When monoclinic RuTlO$_4$Cl (C2/m, monoclinic) is calculated with r²SCAN+rVV10, the energy above hull is 141 meV/atom, the cohesive energy is 3.91 eV/atom, the density is 5.09 g/cm³ and the formation energy with spin-orbit coupling is -0.781 eV/atom.

When orthorhombic AlGa$_2$CuIr$_2$Zr$_3$ (Amm2, orthorhombic) is calculated with r²SCAN, the resistivity times mean free path along worst axis is 157 ×10⁻¹⁶ Ω m².

We ran r²SCAN+rVV10 on NiGa2S4 (P-3m1) (at 300 K) and found that its frequency below which heat is carried in 100 nm grains (50%) is 89 cm-1 and its frequency below which heat is carried in 100 nm grains (90%) is 140 cm-1.

We ran HSE12s on monoclinic Al$_2$AuAg$_7$Sb (Cm, monoclinic) and found that its volume is 18.0 Å³ per atom.

When B19 IrW is calculated with PBEsol, the volume is 14.7 Å³ per atom. Experiment gives it a volume of 14.78 Å³/atom (diffraction).

When Sr3NiIr2O9 (P-3m1) is calculated with r²SCAN, the mean spins with what they induce (Ni) is 1.87 μB and the mean spins with what they induce (Ir) is 2.05 μB.

When hexagonal ScK$_3$Ge$_2$O$_7$ (P6$_3$/mmc, hexagonal) is calculated with r²SCAN, the energy above hull is 0.0 meV/atom, the cohesive energy is 4.95 eV/atom and the density is 3.38 g/cm³.

We ran r²SCAN on hexagonal InRhPr (P$\bar{6}$2m, hexagonal) and found that its plasma energy is 3.4 eV, its root mean square Fermi speed is 0.37 ×10⁶ m/s, its coupling weighted logarithmic mean phonon energy is 9.6 meV, its coupling weighted root mean square phonon energy is 11 meV, its lambda times mean square phonon energy is 81 meV² and its phonon energy below which half of lambda lies is 11 meV.

We ran r²SCAN on tetragonal Al$_5$Pd$_4$Mn (P4/mmm, tetragonal) and found that its plasma frequency is 5.44 eV, its rms Fermi velocity is 6.92 ×10⁵ m/s, its resistivity times mean free path is 12.4 ×10⁻¹⁶ Ω m², its lowest plasma frequency is 4.42 eV, its highest plasma frequency is 5.89 eV and its resistivity times mean free path along best axis is 10.6 ×10⁻¹⁶ Ω m².

We ran HSE06 on Rb2PtI2Cl4 (I4/mmm) and found that its calculated band gap is 1.51 eV.

We ran r²SCAN+rVV10 on orthorhombic InSrCs$_2$Sb$_2$ (Ibam, orthorhombic) and found that its nearest neighbours (In–Sb) is 3.12 Å, its nearest neighbours (Sr–Sb) is 3.28 Å and its nearest neighbours (Cs–Sb) is 3.81 Å.

We ran PET-OMat-S (machine-learned potential) on triclinic Cu$_3$As$_2$O$_8$ (P$\bar{1}$, triclinic) (-2.25% uniaxial deformation along [100]) (remark: not the ground state) and found that its volume is 12.7 Å³ per atom. As measured, unstrained Cu3As2O8 (P21/c) has a volume of 11.37 Å³/atom (diffraction).

When Sn on Ag's site in Ag2BeSnS4 (I-4) (site 2c at 0 0.5 0.25) is calculated with r²SCAN with HSE06 band edges, the zero phonon line (hole capture at charge -1) is 1.61 eV, the relaxation energy (hole capture at charge -1) is 0.62 eV, the mean phonon energy (hole capture at charge -1) is 17 meV, the classical barrier to nonradiative capture (hole capture at charge -1) is 0.40 eV, the emission peak if radiative (hole capture at charge -1) is 1.00 eV and the emission width at 300 K (hole capture at charge -1) is 0.43 eV.

When Ni4Ge3As9 (Cm) is calculated with r²SCAN, the states at the Fermi level is 0.26 per eV per atom.

When TeO$_2$ (101) covered by AuSn$_4$ (010) is calculated with r²SCAN+rVV10, the shortest distance across is 2.14 Å and the interface dipole is 0.20 eV.

We ran r²SCAN+rVV10 shifted to the HSE06 gap on tetragonal Ga$_2$TeS$_4$ (I4/m, tetragonal) and found that its refractive index at 589 nm (across c) is 3.16 and its refractive index at 589 nm (along c) is 2.50.

We ran r²SCAN on the tetragonal Pt$_4$Pd$_3$Fe (101) surface (I4/mmm, tetragonal) (terminated by Fe over Pt and, on the other side, terminated by Pt over Pd, Pt and Pd) and found that its mean surface energy is 2.14 J/m² and its mean tensile surface stress averaged over directions is 1.9 N/m.

When LaIrGa (Pnma) is calculated with r²SCAN (remark: metallic, and in good metals electrons carry most of the heat), the bulk over shear modulus is 5.39, the longitudinal sound speed is 3.60 km/s, the transverse sound speed is 1.39 km/s, the mean sound speed is 1.57 km/s, the Debye temperature is 170 K and the minimum lattice thermal conductivity is 0.47 W/(m K).

When trigonal Bi$_2$Sr$_2$Ba (P$\bar{3}$m1, trigonal) is calculated with r²SCAN+rVV10 (remark: without LO-TO splitting), the highest zone-center phonon is 124 cm⁻¹.

We ran r²SCAN on orthorhombic AuYOTe (Cmme, orthorhombic) and found that its electron effective mass is 0.62 electron masses.

When BaAu2Si (I-42d) is calculated with HSE06, the calculated band gap with spin-orbit coupling is 0.00 eV.

When rhombohedral Sn$_4$Ir$_2$Mn (R$\bar{3}$m, rhombohedral) is calculated with BEEF-vdW (remark: not the ground state), the magnetic moment is 0.54 μB per atom.

When Ba4Mo3O10 (I4/mmm) is calculated with r²SCAN, the formation energy is -2.67 eV per atom.

We ran r²SCAN+D3(BJ)-ATM on neutral antisite Si on the Ti sublattice (site 3 of 3) in trigonal Ti$_3$HfSi$_2$C$_6$ (P3m1, trigonal) (supercell size: 48 atoms, reference: pure elements) and found that its formation energy is 0.68 eV.